formula	volume of the conventional unit cell (experimental) [Å³]
Pb (fcc, Fm-3m, 4 atoms per cell)	120.5
TlTe (I4/mcm, Z = 16)	1038
BaLiB9O15 (R3c, hexagonal axes, 156 atoms per cell, diffraction)	1800
Na2C2 (I41/acd, Z = 8, 298 K, powder X-ray diffraction)	585.3
Fe0.5Co1.5Nb (alloy, C14, P63/mmc, 12 atoms per cell, powder, XRD Rietveld)	156.9
C5H7O6N11 (P-1, Z = 2, 150 K, diffraction)	578.5
YInO3 (hexagonal YMnO3 type, P63cm, Z = 6)	415.7
Li13Sn5 (trigonal, P-3m1, 18 atoms per cell)	327.5
BiSI (Pnma, Z = 4, diffraction)	355.5
BaIn2P2 (P21/m, 20 atoms per cell, 90 K, diffraction)	538.3
LiZnSb (F-43m, Z = 4, powder)	241.8
BaF2 (CaF2 type, Fm-3m, 12 atoms per cell, powder, 300 K, X-ray diffraction)	237.6
DyMg3 (Fm-3m, 16 atoms per cell, diffraction)	383.8
CoO (rocksalt, Fm-3m, 8 atoms per cell, 300 K, powder X-ray diffraction)	77.28
LiMnVF6 (trigonal, LiMnGaF6 type, P321, 27 atoms per cell)	304.9
NaMgH3 (Pnma, Z = 4, 293 K, X-ray powder diffraction)	227.8
LiH (NaCl type, Fm-3m, 8 atoms per cell)	68.2
SrGd2O4 (Pnma, Z = 4, diffraction)	423.4
Er(MnSi)2 (I4/mmm, Z = 2)	158.1
Ga4Bi2O9 (Pnma, 60 atoms per cell, 293 K, diffraction)	652.7
Nd4Sb3 (I-43d, 28 atoms per cell, diffraction)	822.7
ThOS (tetragonal, P4/nmm, 6 atoms per cell)	106
AgAl11O17 (beta-alumina, P63/mmc, 58 atoms per cell, 773 K, neutron powder diffraction)	617.4
LaNi2P2 (I4/mmm, Z = 2, 295 K, X-ray diffraction)	154.7
Sr2Ge (Pnma, 12 atoms per cell, diffraction)	405
GdNiO3 (Pnma, Z = 4, powder, 303 K, synchrotron X-ray diffraction)	216.9
Ba2YBiO6 (cubic ordered perovskite, Fm-3m, Z = 4)	628.9
ErH5C4SN2O7 (P21/c, 80 atoms per cell, 293 K, diffraction)	823.9
SbO2 (Fd-3m, 96 atoms per cell, diffraction)	1074
Mg2NF (I41/amd, Z = 4, diffraction)	176
C6H4CoO3 (P-1, Z = 2, 150 K, diffraction)	345.6
LaVO3 (Pnma, 20 atoms per cell, diffraction)	241.6